Simulation summary

formula  symmetry  case  method  result  observed
AlB2-type titanium diboride (TiB2)  P6/mmm, No. 191  -  r2SCAN, harmonic, at constant volume  r2SCAN harmonic phonon heat capacity at 298 K 43.2 J/(mol K)  heat capacity 45.6 J/(mol K) (298.15 K)
L12 ScPd₃  -  -  PET-OMAD-S (machine-learned potential)  minimum optical phonon frequency ω_min at the Γ point (imaginary modes negative) 138.2 cm-1; αV/3 (300 K) 9.968 ×10⁻⁶ K⁻¹; thermodynamic Grüneisen parameter γth at room temperature 1.704; CP(T = 300 K) 96.72 J/(mol K); entropy S at T = 298.15 K 140.84 J/(mol K)  -
rock-salt rubidium chloride (RbCl)  -  external pressure of 1 GPa  PBEsol  CP(T = 300 K) 50.62 J/(mol K); entropy S at T = 298.15 K 91.34 J/(mol K)  RbCl (Fm-3m) at ambient pressure: heat capacity 52.3 J/(mol K) (298.15 K), standard entropy 95.9 J/(mol K) (298.15 K, evaluated compilation)
AgAl₃  Pm3̄m, No. 221  -  PET-OMAD-S (machine-learned potential)  minimum optical phonon frequency ω_min at the Γ point (imaginary modes negative) 114.0 cm-1; αV/3 (300 K) 19.08 ×10⁻⁶ K⁻¹; thermodynamic Grüneisen parameter γth at room temperature 2.183; CP(T = 300 K) 97.36 J/(mol K); entropy S at T = 298.15 K 137.60 J/(mol K)  -
TlAgBe₂Te₄  I4̄, No. 82  -  PBEsol, harmonic  ratio of top to bottom frequency of the first phononic bandgap calculated with PBEsol (set to 1 when there is no gap) 2.58; zero-point vibrational energy calculated with PBEsol 33.4 meV atom⁻¹; vibrational entropy at 298 K (PBEsol) 307.2 J/(mol K); vibrational heat capacity at 298 K from PBEsol harmonic phonon calculations 181.6 J/(mol K)  -
CsTlO₂  R3̄m, No. 166  -  PBEsol, quasi-harmonic to first order, at constant pressure  constant-pressure heat capacity at room temperature calculated with PBEsol 94.0 J/(mol K)  -
InGaN₂  R3m, No. 160  -  PET-OMAD-S (machine-learned potential)  minimum optical phonon frequency ω_min at the Γ point (imaginary modes negative) 101.3 cm-1; αV/3 (300 K) 4.563 ×10⁻⁶ K⁻¹; in-plane (⊥ c) coefficient of linear thermal expansion at room temperature 4.988 ×10⁻⁶ K⁻¹; linear thermal expansion coefficient parallel to the c axis at room temperature 3.713 ×10⁻⁶ K⁻¹; thermodynamic Grüneisen parameter γth at room temperature 0.865; CP(T = 300 K) 76.00 J/(mol K)  -
BaSb2O4  C2221  -  a learned potential, harmonic, at constant volume, on a structure that the potential relaxed and DFT didn't  harmonic heat capacity at 298 K by a learned potential 143.5 J/(mol K)  -